Computed values

BaCu2S2 [I4/mmm], +2% biaxial strain in the (001) plane by AM05 -> V/N 19.0 Å³ per atom [observed: unstrained BaCu2S2 (Pnma): volume = 19.67 Å³/atom (diffraction)]
rock-salt TiN [Fm-3m], +1.6% uniaxial strain along [111] by PBEsol -> V/N 9.4 Å³ per atom [observed: unstrained TiN (Fm-3m): volume = 9.51 Å³/atom (diffraction)]
ZnAu2SiO4 [P4_2/nnm] by r2SCAN -> V/N 14.0 Å³ per atom
La2Pd2GeAs [P-6m2] by r2SCAN -> V/N 22.8 Å³ per atom
BaCaNCl [P2_1/m], no spin by r²SCAN+rVV10 -> V/N 22.9 Å³ per atom
TiNbMoAl5 [P4/mmm] by PET-MAD-S 1.6 (machine-learned potential) -> V/N 16.0 Å³ per atom
hexagonal close-packed lutetium, at 1.5 GPa by PET-OMAD-S (machine-learned potential) -> V/N 26.2 Å³ per atom [observed: Lu (P63/mmc) at ambient pressure: volume = 29.69 Å³/atom (diffraction)]
delafossite copper gallium oxide [R-3m] by r²SCANh -> V/N 10.8 Å³ per atom [observed: volume = 11.32 Å³/atom (diffraction)]
Fe2TeSe3 [Pm] by r2SCAN -> V/N 17.7 Å³ per atom
TlGaO2 [Ima2] by r²SCANh -> V/N 15.6 Å³ per atom
potassium chromium trifluoride [P4/mmm] by r²SCAN+U -> V/N 14.5 Å³ per atom [observed: KCrF3 (I4/mcm): volume = 14.69 Å³/atom (diffraction)]
Fe2Co4BeB2 [I4/mcm] by r2SCAN -> V/N 9.1 Å³ per atom